DFT results

rhombohedral F₃Pd in R3̄c by DFT (r2SCAN) → Pd atomic magnetic moment μ(Pd) 0.69 μ_B, F atomic magnetic moment μ(F) 0.07 μ_B [lab value: F3Pd (R-3): ordered moment 1.75 μB (powder, for Pd, neutron diffraction)]
spinel GeMg₂O₄, biaxial ε∥ = -1%, (001) plane by DFT (r2SCAN) → strain energy per atom 2.048 meV atom⁻¹, average in-plane stress (tensile positive) -3.324 GPa
tetragonal CaO₃Ti in I4/mcm, [100] axis strained by +2.4%, remaining dimensions unchanged by G0W0+BSE → binding energy E_bind of the lowest momentum-direct exciton 0.484 eV, refractive index at 589 nm including excitonic effects 2.452 [lab value: unstrained CaO3Ti (perovskite, Pnma): refractive index 2.3]
orthorhombic Ni₅RuSc₆ in Cmmm by DFT (r2SCAN) → resistivity × MFP, worst axis 12.3 ×10⁻¹⁶ Ω m²
SiCaBON glass (30.9 at.% Si, 8.3 at.% Ca, 4.3 at.% B, 16.4 at.% O and 40.1 at.% N) by r2SCAN+rVV10 (remark: a learned potential made the glass) → specific heat capacity in the harmonic approximation at 100 K 0.218 J/g·K, specific heat capacity in the harmonic approximation at 150 K 0.368 J/g·K, specific heat capacity in the harmonic approximation at 200 K 0.500 J/g·K, specific heat capacity in the harmonic approximation at 250 K 0.614 J/g·K, specific heat capacity in the harmonic approximation at 300 K 0.709 J/g·K, specific heat capacity in the harmonic approximation at 400 K 0.851 J/g·K
chalcopyrite AgInTe₂ by r2SCAN+rVV10 → density 5.92 g/cm^3, decomposition energy ΔEd (compound minus competing phases) -26 meV atom⁻¹, E_coh 3.01 eV/atom [lab value: density 6.12 g/cm³ (chalcopyrite, X-ray), cohesive energy 2.68 eV per atom (mass spectrometry)]
La₂Zr₂O₇(110) grown on MgTe(112̄0) by r2SCAN+rVV10 → work of separation 0.63 J/m2, smallest cross-interface atomic separation 1.91 Å, interfacial dipole -1.42 eV
tetragonal Ti₃Zn₂ in I4/mmm by DFT (r2SCAN) → shortest Ti–Zn distance 2.77 Å
monoclinic FeNi₂₃O₃₀Zn₆ in Cm by r2SCAN+U → elastic modulus 253 GPa
Mg2TiO4 in Pbam by DFT (r2SCAN) → ratio of bulk to shear moduli (K/G) 1.53, longitudinal wave speed cL 8.94 km s⁻¹, transverse elastic wave velocity vt 5.28 km s⁻¹, vm 5.85 km s⁻¹, θ_Debye 803 K, κ_min 2.3 W/mK [lab value: Mg2TiO4 (spinel, Fd-3m): longitudinal speed of sound 8.48 km/s (polycrystal), transverse speed of sound 4.67 km/s (polycrystal)]
LiCuCO3 in P21/c, Mg on Li's site, in the growth that favours it most by r2SCAN with HSE06 band edges → defect formation energy at the valence band maximum (q = +1) 0.43 eV, defect formation energy at the valence band maximum (q = 0) 3.06 eV, defect formation energy at the valence band maximum (q = -1) 5.24 eV
tetragonal Br₆K₂Os in I4/mmm by r2SCAN+rVV10 → ab-plane hole mass 1.3 m₀